Crystal	Symmetry	System	Functional	Result	measured
Sc3Ni4Si4	Immm	-	r2SCAN	vibrational entropy (50 K) 10 J/(mol K); vibrational entropy (100 K) 58 J/(mol K); vibrational entropy (200 K) 174 J/(mol K); vibrational entropy (298 K) 264 J/(mol K); vibrational entropy (600 K) 442 J/(mol K); vibrational entropy (1000 K) 580 J/(mol K)	-
α-mercury(II) sulfide (HgS)	-	-	r2SCAN	entropy at 298.15 K 86.44 J/(mol K)	standard entropy 82.4 J/(mol K) (298.15 K, evaluated compilation)
CuScSi3	P2/m, no. 10	-	r2SCAN	energy above hull 109 meV/atom; cohesive energy 4.72 eV/atom; states at Fermi level 0.17 per eV per atom; unenhanced Sommerfeld coefficient 2.05 mJ/(mol K²); density 4.04 g/cm³	-
CN4Ti5	I4/m, no. 87	-	r2SCAN, harmonic, at constant volume	harmonic heat capacity at 298 K by r2SCAN 180 J/(mol K)	-
CrNb3	Fm-3m, no. 225	-	PBEsol+DMFT	electronic heat capacity coefficient γ 14.848 mJ/(mol K²)	-
SrMg6In6	Immm	-	r2SCAN	energy above hull 23 meV/atom; cohesive energy 2.26 eV/atom; states at Fermi level 0.30 per eV per atom; unenhanced Sommerfeld coefficient 9.2 mJ/(mol K²); density 4.80 g/cm³	-
Cu3NiTe4	P-43m, no. 215	in the Cu3ZnTe4 lattice	PBEsol+DMFT	electronic heat capacity coefficient γ 12.200 mJ/(mol K²)	-
CMo2N3Ta2	Pm, no. 6	-	PBEsol+DMFT	electronic heat capacity coefficient γ 5.664 mJ/(mol K²)	-
Ag2Ga2S3Te	C2, no. 5	-	r2SCAN, harmonic	ratio of the lowest phonon gap's upper edge to its lower (1 if there is no gap) by r2SCAN 1.06; zero-point energy by r2SCAN 31.7 meV per atom; vibrational entropy at 298 K by r2SCAN 299.2 J/(mol K)	-
gallium orthovanadate (GaVO4)	Cmcm, no. 63	-	r2SCAN, harmonic	ratio of the lowest phonon gap's upper edge to its lower (1 if there is no gap) by r2SCAN 1.19; zero-point energy by r2SCAN 77.7 meV per atom; vibrational entropy at 298 K by r2SCAN 100.2 J/(mol K)	-
TmZr2	P6/mmm, no. 191	-	r2SCAN, quasi-harmonic to first order, at constant pressure, with the electrons' part, if any	heat capacity at constant pressure at 300 K by r2SCAN 75.6 J/(mol K)	-
CaPtIn	Pnma	-	r2SCAN	energy above hull 0.0 meV/atom; cohesive energy 4.33 eV/atom; states at Fermi level 0.42 per eV per atom; unenhanced Sommerfeld coefficient 2.97 mJ/(mol K²); density 8.66 g/cm³; formation energy with spin-orbit coupling -0.917 eV/atom	-
Al4HfNi	Cmcm, no. 63	-	r2SCAN	energy above hull 93 meV/atom; cohesive energy 4.68 eV/atom; states at Fermi level 0.29 per eV per atom; unenhanced Sommerfeld coefficient 4.14 mJ/(mol K²); density 6.12 g/cm³; formation energy with spin-orbit coupling -0.446 eV/atom	-
C8H12FeK2N12	R-3, no. 148	-	r2SCAN+rVV10	vibrational entropy (50 K) 77 J/(mol K); vibrational entropy (100 K) 203 J/(mol K); vibrational entropy (200 K) 406 J/(mol K); vibrational entropy (298 K) 574 J/(mol K); vibrational entropy (600 K) 945 J/(mol K); vibrational entropy (1000 K) 1284 J/(mol K)	-
MnPtTi2	Fm-3m, no. 225	-	r2SCAN	energy above hull 88 meV/atom; cohesive energy 5.11 eV/atom; states at Fermi level 0.99 per eV per atom; unenhanced Sommerfeld coefficient 9.32 mJ/(mol K²); density 9.52 g/cm³; formation energy with spin-orbit coupling -0.544 eV/atom	-
Bi2MnTe4	R-3m	-	r2SCAN+rVV10, harmonic	ratio of the lowest phonon gap's upper edge to its lower (1 if there is no gap) by r2SCAN 1; zero-point energy by r2SCAN 16.6 meV per atom; vibrational entropy at 298 K by r2SCAN 338.8 J/(mol K)	-